With r²SCAN+rVV10, we obtain for hexagonal GeSb2Te4 (R-3m) an averaged Ge self-IFC of 40 N/m, an averaged Sb self-IFC of 68 N/m and an averaged Te self-IFC of 67 N/m. With r2SCAN, we obtain for ZrRh (Cmcm) a single-crystal elastic constant C11 of 231 GPa, a single-crystal elastic constant C12 of 122 GPa, a single-crystal elastic constant C13 of 160 GPa, a single-crystal elastic constant C22 of 238 GPa, a single-crystal elastic constant C23 of 149 GPa and a single-crystal elastic constant C33 of 233 GPa. With r2SCAN, we obtain for Y2IrPd (Fm-3m) an Y 4d projected DOS at the Fermi level (states/eV per Y atom) of 0.44, an Ir 5d projected DOS at the Fermi level (states/eV per Ir atom) of 0.28 and a Pd 4d projected DOS at the Fermi level (states/eV per Pd atom) of 0.17. With r²SCAN+rVV10, we obtain for Co2MnSi(111)/Ti2AlC(0001) an ideal work of separation of 4.66 J m-2, a shortest nearest-neighbor distance across the interface of 2.35 angstrom and a Φ(film) − Φ(substrate) of -0.179 eV. With r2SCAN, we obtain for Mg6CdIn (P-6m2) an avg. Bader charge (Mg) of 1.18 e, an avg. Bader charge (Cd) of -3.56 e and an avg. Bader charge (In) of -3.52 e. With r²SCAN+rVV10, we obtain for Fm-3m La(111) on C2/m Sc2Si2O7(110) a shortest nearest-neighbor distance across the interface of 2.42 angstrom and an interface dipole of 0.06 eV. With r2SCAN, we obtain for Ca4MgNb3N8 (R-3m) (remark: metallic, and in good metals electrons carry most of the heat) a K/G of 1.34, a speed of longitudinal sound waves of 8.69 km/s, a transverse speed of sound of 5.32 km/s, a vm of 5.87 km/s, a Debye temperature of 760 K and a minimum lattice contribution to the thermal conductivity of 2.0 W/m·K. With HSE06 with spin–orbit coupling, we obtain for electrons in La3NbO7 (Cmcm) a thermoelectric power at 300 K and a carrier density of 1e+18 cm⁻³ of -680 μV K⁻¹, a thermoelectric power at 300 K and a carrier density of 1e+19 cm⁻³ of -482 μV K⁻¹, a thermoelectric power at 300 K and a carrier density of 1e+20 cm⁻³ of -283 μV K⁻¹ and a thermoelectric power at 300 K and a carrier density of 1e+21 cm⁻³ of -88 μV K⁻¹. With rev-vdW-DF2, we obtain for ZrMo2O8 (P-3m1) (-1% uniaxial strain along [1-100]) (remark: doubtful: it relaxed to a cell whose proportions differ from the given one's by over 8%) a theoretical E_gap of 3.10 eV. With r2SCAN, we obtain for Nb5GaSi2 (I4/mcm) an interband contribution to ε2 at 0.5 eV of 77, an interband contribution to ε2 at 0.75 eV of 53, an interband contribution to ε2 at 1 eV of 38, an interband contribution to ε2 at 1.25 eV of 33, an interband contribution to ε2 at 1.5 eV of 27 and an interband contribution to ε2 at 2 eV of 25. With r2SCAN, we obtain for ScAg5 (C2/m) ((010) plane strained biaxially by -1%) an atomic volume of 17.8 Å3/atom. Calculations on Fe3Ge (Fm-3m) with r2SCAN yield a net spin moment of 1.79 Bohr magnetons per atom. Experimentally, it has a saturation moment per atom of 1.323 μB (saturation magnetisation). Calculations on Cs2Sr2BiAs (P4mm) with r²SCAN shifted to the HSE06 gap with spin–orbit coupling yield a theoretical E_onset − Eg of 0.45 eV, a direct-transition absorption onset at α = 10 × 10⁴ cm⁻¹ of 2.21 eV, a coefficient of direct absorption for 589 nm light of 8.1 per μm and an ideal PCE at 0.5 μm absorber thickness (direct transitions only) of 23.7 %. Calculations on Zr6AuC4 (Cmcm) with r2SCAN yield a Zr–C nearest-neighbor distance of 2.26 angstrom and a Zr–Au nearest-neighbor distance of 2.73 angstrom. Calculations on Ba4MgSbO8 (Cmmm) with HSE06 yield a largest absolute integrated magnetization in any O atomic sphere of 0.44 μB. Calculations on Ba2RhPd (P21/m) with r2SCAN yield a Vzz at the Rh nucleus of -6.34 ×10²¹ V/m², an asymmetry parameter of the electric field gradient at Rh of 0.11, a Vzz at the Pd nucleus of -8.25 ×10²¹ V/m², an asymmetry parameter of the electric field gradient at Pd of 0.16, a Pd quadrupolar coupling magnitude of 132 MHz and a highest nuclear quadrupole resonance frequency of palladium of 39.3 MHz.